Measured properties

## RbClO4 (cubic KClO4 type, F-43m, 24 atoms per cell, form stable above 279 C)
Experimental results
unit cell volume: 456 Å³

## TiO (NaCl type, Fm-3m, 8 atoms per cell, varies with oxygen content)
Experimental results
unit cell volume: 73 Å³

## AgGaO2 (R-3m, hexagonal axes, 12 atoms per cell, powder)
Experimental results
unit cell volume: 143 Å³

## Er (hcp, P63/mmc, 2 atoms per cell, single crystal, 293 K, X-ray diffraction)
Experimental results
unit cell volume: 62 Å³

## CaTiO3 (Pnma, 20 atoms per cell, 298 K, diffraction)
Experimental results
unit cell volume: 223 Å³

## AlICl6 (P21, 16 atoms per cell, diffraction)
Experimental results
unit cell volume: 460 Å³

## Ni5P4 (Ni5P4 type, P63mc, 36 atoms per cell, annealed at 850 C, XRD)
Experimental results
unit cell volume: 441 Å³

## Sr3Ti2O7 (I4/mmm, Z = 2, 295 K, powder XRD)
Experimental results
unit cell volume: 309 Å³

## GdS (cubic, Fm-3m, Z = 4)
Experimental results
unit cell volume: 172 Å³

## W (bcc, Im-3m, 2 atoms per cell, 298 K)
Experimental results
unit cell volume: 32 Å³

## Ca2AlF7 (Pnma, 40 atoms per cell, diffraction)
Experimental results
unit cell volume: 514 Å³

## C10H8CdCl2N2 (Pban, 46 atoms per cell, 293 K, diffraction)
Experimental results
unit cell volume: 535 Å³

## CaO (Fm-3m, 8 atoms per cell, powder, X-ray diffraction)
Experimental results
unit cell volume: 111 Å³

## KAlS2O8 (P321, Z = 1, diffraction)
Experimental results
unit cell volume: 153 Å³

## K2U2MoO10 (P21/c, Z = 4, diffraction)
Experimental results
unit cell volume: 1020 Å³

## Ce2Ge4Pt7 (Pnma, Z = 4, diffraction)
Experimental results
unit cell volume: 929 Å³

## K3Bi (Fm-3m, Z = 4, powder X-ray diffraction)
Experimental results
unit cell volume: 683 Å³

## HoHg (Pm-3m, 2 atoms per cell, diffraction)
Experimental results
unit cell volume: 48 Å³

## PaO2 (Fm-3m, Z = 4, diffraction)
Experimental results
unit cell volume: 168 Å³

## ZnH2C2BrN3 (P21/c, Z = 4, 90 K, diffraction)
Experimental results
unit cell volume: 542 Å³

## MnAlCu2 (Fm-3m, Z = 4, synchrotron powder X-ray diffraction)
Experimental results
unit cell volume: 211 Å³

## Cr3Ga (Cr3Si type, Pm-3n, Z = 2)
Experimental results
unit cell volume: 100 Å³

## BaZn2Sb2 (Pnma, 20 atoms per cell, single crystal, single-crystal X-ray diffraction)
Experimental results
unit cell volume: 552 Å³

## La2NiO4 (K2NiF4 type, I4/mmm, Z = 2)
Experimental results
unit cell volume: 189 Å³

## Ca2SiO4 (I4/mmm, Z = 2, powder)
Experimental results
unit cell volume: 148 Å³

## GdAuSn (P63mc, 6 atoms per cell, polycrystal, 295 K, powder X-ray diffraction)
Experimental results
unit cell volume: 140 Å³

## ZnCo2O4 (spinel, Fd-3m, 56 atoms per cell)
Experimental results
unit cell volume: 521 Å³

## GdRe2 (MgZn2 type (C14), P63/mmc, Z = 4)
Experimental results
unit cell volume: 224 Å³

## HoPO4 (zircon, I41/amd, Z = 4)
Experimental results
unit cell volume: 286 Å³

## Pb5(VO4)3Cl (vanadinite, P63/m, Z = 2)
Experimental results
unit cell volume: 678 Å³

## Sn (body-centred tetragonal, I41/amd, 4 atoms per cell, 298 K)
Experimental results
unit cell volume: 108 Å³

## Fe3PO7 (R3m, hexagonal axes, 33 atoms per cell, powder, 295 K, synchrotron X-ray diffraction)
Experimental results
unit cell volume: 381 Å³